DFT results

compound, symmetry, case, method, remark, result, expt.
rhombohedral Zr₂SbS, R3m, using the Ti₂SbS cell parameters, optB86b-vdW, -, density of states within about 0.2 eV of the Fermi level 0.485 states/eV per atom; mean Fermi velocity 5.850 10⁵ m/s, -
Heusler FeCo₂In, Fm3̄m, -, PBEsol, -, density of states within about 0.2 eV of the Fermi level 0.348 states/eV per atom; mean Fermi velocity 5.508 10⁵ m/s; spin polarisation near the Fermi level 22.18 %; shear modulus (Hill average) 69.42 GPa; Young's modulus (Hill average) 185.2 GPa; elastic constant C11 238.2 GPa, -
tetragonal NaLaRu₂O₆, P4/mmm, -, PBEsol, -, density of states within about 0.2 eV of the Fermi level 0.685 states/eV per atom; spin polarisation near the Fermi level 7.35 %; largest spin moment on one atom 0.217 μB, -
tetragonal IrNi₂, I4/mmm, -, HSE06, -, density of states within about 0.2 eV of the Fermi level 0.915 states/eV per atom; mean Fermi velocity 4.849 10⁵ m/s, -
MnP-type tungsten phosphide, Pnma, [100] axis strained uniaxially by -1%, LDA, -, density of states within about 0.2 eV of the Fermi level 0.406 states/eV per atom, -
tetragonal Sb₃S₂, I4/mmm, -, r2SCAN, -, density of states within about 0.2 eV of the Fermi level 0.470 states/eV per atom, -
orthorhombic Ba₂Au₃Ga, Pmm2, -, r2SCAN, -, density of states within about 0.2 eV of the Fermi level 0.534 states/eV per atom, -
Sc4SiSe3, I4/mmm, +2% uniaxial strain along [100], PBEsol, -, "density of states within about 0.2 eV of the Fermi level 0.415 states/eV per atom; energy relative to the unstrained cell 4.798 meV/atom; uniaxial stress, positive in tension 3.715 GPa", -
trigonal Pd₂In₃, P3̄m1, -0.8% (0001) biaxial strain, TM, -, density of states within about 0.2 eV of the Fermi level 0.285 states/eV per atom, -
hexagonal LaHgGa, P6₃/mmc, using the LaZnGa cell parameters, OFR2, -, density of states within about 0.2 eV of the Fermi level 0.706 states/eV per atom, -
trigonal CuAu₂AgIn, P3m1, -, r2SCAN+rVV10, -, density of states within about 0.2 eV of the Fermi level 0.278 states/eV per atom, -
rhombohedral Mo₃Co₃Al₂, R32, -, r2SCAN+rVV10, -, density of states within about 0.2 eV of the Fermi level 0.845 states/eV per atom, -
Nb2AlC, P63/mmc, on the lattice of Zr2AlC, HSE06, -, density of states within about 0.2 eV of the Fermi level 0.393 states/eV per atom; shear modulus (Hill average) 78.66 GPa; Young's modulus (Hill average) 172.6 GPa; elastic constant C11 182.5 GPa; elastic constant C12 9.62 GPa; elastic constant C13 28.91 GPa, "unstrained Nb2AlC (P63/mmc): shear modulus 117 GPa (polycrystal, ultrasonic speeds of sound), Young's modulus 286 GPa"
monoclinic Sr₂MgIn₃, Cm, -, OFR2, -, density of states within about 0.2 eV of the Fermi level 0.403 states/eV per atom, -
hexagonal MoRuGe, P6̄m2, "(112̄0) face, 6.3 Å slab", HSE06, -, density of states within about 0.2 eV of the Fermi level 0.511 states/eV per atom, -
PtZrMoSe6, P3m1, -, HSE06, -, density of states within about 0.2 eV of the Fermi level 0.130 states/eV per atom, -
rhombohedral Au₂Sn₃, R3̄c, "(101̄1) face, 11.7 Å slab", HSE06, -, density of states within about 0.2 eV of the Fermi level 0.396 states/eV per atom, -
tetragonal W₃B₂, P4/mbm, -, LDA, -, density of states within about 0.2 eV of the Fermi level 0.400 states/eV per atom, -
orthorhombic Ag₄Co, Ibam, -, rev-vdW-DF2, -, density of states within about 0.2 eV of the Fermi level 0.704 states/eV per atom; spin polarisation near the Fermi level -57.97 %; largest spin moment on one atom 1.572 μB, -
orthorhombic In₂B₂As₃Sb, Fmm2, pressure: 2 GPa, TPSS, -, density of states within about 0.2 eV of the Fermi level 0.071 states/eV per atom, -
tetragonal Ni₆AlTe₂, I4mm, [001] axis strained uniaxially by -1.5%, PBEsol, -, "density of states within about 0.2 eV of the Fermi level 0.642 states/eV per atom; energy relative to the unstrained cell 0.703 meV/atom; uniaxial stress, positive in tension -1.014 GPa", -
orthorhombic NiCuAl, Imm2, using the PtCuAl cell parameters, PBEsol, -, "density of states within about 0.2 eV of the Fermi level 0.495 states/eV per atom; mean Fermi velocity 6.088 10⁵ m/s; Drude plasma energy (mean over directions) 6.463 eV; resistivity times mean free path, ρλ (mean over directions) 8.367 10⁻¹⁶ Ω m²", -
rhombohedral Ga₄AlN₂As₃, R3m, +1% (0001) biaxial strain, r2SCAN+D3(BJ), -, density of states within about 0.2 eV of the Fermi level 0.091 states/eV per atom, -
rhombohedral Hg₄PbTe₅, R3̄m, using the Cd₄PbTe₅ cell parameters, HSE06, -, density of states within about 0.2 eV of the Fermi level 0.357 states/eV per atom, -
Ag2In, Fd-3m, -, HSE06, -, density of states within about 0.2 eV of the Fermi level 0.273 states/eV per atom, -
rhombohedral SnSe₂ (tin diselenide), R3m, -, LDA, doubtful: it relaxed to a cell whose proportions differ from the given one's by over 8%, density of states within about 0.2 eV of the Fermi level 0.364 states/eV per atom; mean Fermi velocity 7.163 10⁵ m/s, -
cubic CaYCuSi, F4̄3m, -, r2SCAN, -, "density of states within about 0.2 eV of the Fermi level 0.395 states/eV per atom; mean Fermi velocity 4.717 10⁵ m/s; Drude plasma energy (mean over directions) 3.713 eV; resistivity times mean free path, ρλ (mean over directions) 21.57 10⁻¹⁶ Ω m²", -
Pd5Se, C2/m, "(010) surface, 6.5 Å film", HSE06, -, density of states within about 0.2 eV of the Fermi level 0.471 states/eV per atom, -
tetragonal Mo₃Cr, P4/mmm, "(110) face, 4.3 Å slab", HSE06, doubtful, density of states within about 0.2 eV of the Fermi level 0.880 states/eV per atom, -
Cu5Ge, R32, "+2.4% biaxial strain in the (0001) plane, other dimensions held", r2SCAN, -, "density of states within about 0.2 eV of the Fermi level 0.295 states/eV per atom; energy relative to the unstrained cell 13.92 meV/atom; mean in-plane stress, positive in tension 7.164 GPa", -
Ni6SiGa, P4/mmm, -, TM, -, density of states within about 0.2 eV of the Fermi level 0.661 states/eV per atom; spin polarisation near the Fermi level -57.42 %; largest spin moment on one atom 0.222 μB, -
orthorhombic Ni₂Te, Cmcm, -, rVV10, -, density of states within about 0.2 eV of the Fermi level 1.228 states/eV per atom, -